Computed values

Crystal; Symmetry; Case; Functional; Remark; Result; expt.
ZrTaNb4N6; P-6m2, hexagonal; -; HSE06; -; ΔE_f -1.33 eV/atom; -
BeMnTe2; I-42d; on the lattice of BeZnTe2; PBEsol; -; total magnetic moment per atom 1.24 μ_B/atom; -
Rb2ScSi4O10F; I4/m; at 600 K; r2SCAN; -; "phonon frequency at which cumulative κ_lat reaches 50% of the total 131 cm-1; phonon frequency at which cumulative κ_lat reaches 90% of the total 469 cm-1"; -
LaFeGeH; P4/nmm, tetragonal; -; PBEsol; -; "density ρ 7.02 g/cm3; energy above the convex hull of competing phases 50 meV/atom; total DOS at the Fermi energy 0.19 per eV per atom"; -
TlC3H2Se; P-1, triclinic; -; r2SCAN; -; V/N 15.8 A^3/atom; volume = 15.24 Å³/atom (298 K, diffraction)
AuAg5Zn6; C2/m, monoclinic; -; SG4; -; density of states within about 0.4 eV of the Fermi energy 0.243 states/eV per atom; -
Cs3Er3US8; R-3m, rhombohedral; -; r²SCAN+rVV10 shifted to the HSE06 gap; -; "ordinary refractive index at 589 nm 2.18; n_c(589 nm) 2.05"; -
SrZn2WN4; I-42m, tetragonal; temp. 600 K; r2SCAN; -; "force from third-order IFCs as % of that from second-order IFCs at classical thermal displacements 22; percentage contribution of four-phonon processes to the scattering of heat-carrying phonons 16; percentage of lattice thermal conductivity from wave-like tunnelling 14"; -
Sr5Au2Bi; I4/mcm; -; r2SCAN; -; total magnetic moment per atom 0.05 μ_B/atom; -
CsCuZrSe3; Cmcm, orthorhombic; Br-on-Se substitution (Br_Se) (6-fold site), substitution level 1/18; r2SCAN; -; energy of substitution 0.03 eV; -
FeIn(BO3)2; R-3, rhombohedral; temp. 600 K; r²SCAN+U; -; "Λ_median of heat-carrying phonons 25 nm; median speed of heat-carrying phonons 3.8 km s⁻¹; median τ of heat-carrying phonons 5.2 ps"; -
Hf3ZrO2S2; P3m1, trigonal; -; r2SCAN; -; V/N 14.3 A^3/atom; -
Ag2GeSe2S; Cmc21, orthorhombic; electrons as charge carriers; HSE06+SOC; -; "Seebeck coefficient at 900 K and a carrier concentration of 1e+18 cm⁻³ -407 μV/K; Seebeck coefficient at 900 K and a carrier concentration of 1e+19 cm⁻³ -220 μV/K; Seebeck coefficient at 900 K and a carrier concentration of 1e+20 cm⁻³ -85 μV/K"; -
a-Hf0.6Ga0.4O1.31N0.33/SiGe3 insulator-semiconductor interface; -; -; r2SCAN; "a learned potential made the glass; this method failed its lab check"; "insulator density 7.750 g/cm3; ε_∞ of the gate dielectric 4.307"; -
Mg2PdPt; I4/mmm, tetragonal; -; r2SCAN; -; DOS(E_F) 0.23 per eV per atom; -
CsUZrTe5; Pmma, orthorhombic; [001], [010] shear strain component = +2.25%; SevenNet-l3i5 (machine-learned potential); -; "E_strained − E_unstrained 0.237 meV/atom; shear stress σ_s 0.093 GPa"; -